First-principles data

According to a learned potential, BaPtGe3 (space group I4mm, tetragonal) (pair: Ge Pt) has an energy cost of the most favorable two-atom site exchange from a machine learning interatomic potential, in cells relaxed by that potential and not by DFT of 0.72 eV and a ΔE of the lowest-energy other atomic arrangement vs. the reference crystal by machine-learning force field (minimal cells, or any cell if clearly more stable than the reference, MLFF-relaxed and not DFT-relaxed) of 150 meV per atom. At the DFT-PBE level, Ti2CoAs2 (space group Pn-3m, cubic) shows a volume per atom of 16.6 Å³ per atom. At the BLYP level, NiCuAl2(0 1 0) surface (space group Cm, monoclinic) (5.8 Å thick film) shows a theoretical band-gap energy of 0.00 eV. At the DFT-PBE level, FeVOF5 (space group P21) shows a volume per atom of 14.2 Å³ per atom. At the DFT (LDA) level, B2 ScCd (space group Pm-3m) shows a density of states within about 0.2 eV of the Fermi energy of 1.100 states/eV per atom, a ⟨vF⟩ of 3.137 10⁵ m/s, a polycrystalline shear modulus in the Voigt-Reuss-Hill approximation of 37.82 GPa, a Young's modulus (Voigt–Reuss–Hill average) of 98.84 GPa, a single-crystal elastic constant C11 of 106.3 GPa and a single-crystal elastic constant C12 of 74.64 GPa. At the DFT-PBEsol level, ordered Cd0.5Hg0.5Se0.25S0.25Te0.5 (space group Pmm2, orthorhombic) ((010) in-plane biaxial strain of -2.25%) shows an a of 4.317 Å, a cell length b of 9.061 Å, a c-axis length of 6.067 Å, a mass density of 6.942 g/cc, an avg. NN distance rNN of 2.623 Å and a shortest Se–X distance (X in the first shell) of 2.622 Å. According to DFT-PBE, ThCr2Si2-type BaPd2As2 (space group I4/mmm) has a mass density of 7.65 g/cc, a signed distance to the hull of all other phases (positive above) of 24 meV per atom, an energy of cohesion of 3.81 eV atom⁻¹ and a total density of states (TDOS) at EF of 0.44 per eV per atom. At the r2SCAN+rVV10 level, vanadium(III) oxyfluoride (space group P21/m, monoclinic) shows a largest atomic magnetic moment of 1.56 Bohr magnetons and a saturation magnetisation μ_0M_s of 0.78 T. According to DFT-PBEsol, Ga2AlN3 (space group I-4m2, tetragonal) ((001) in-plane biaxial strain of +0.5%) has a relative change in the (001) interplanar spacing of -0.578 %. According to DFT-PBEsol, SrGa4 (space group I4/mmm) has an a of 4.393 Å, a c-axis length of 10.64 Å, a mass density of 5.930 g/cc and an avg. NN distance rNN of 2.712 Å. As measured, SrGa4 (I4/mmm) has a = 4.44, c = 10.75 Å (diffraction). According to DFT-r2SCAN, the (112) surface of Ta4CoSi (space group I422) (no spin) has a workfunction of 4.12 eV. At the r2SCAN+U+rVV10 fit to orders level, vanadium(II) fluoride (space group P42/mnm, tetragonal) shows a Weiss constant from a fit to ordered spin states of -21 K. Experimentally, VF2 (P42/mnm) has a Curie-Weiss temperature of -90 K (rutile, magnetic susceptibility).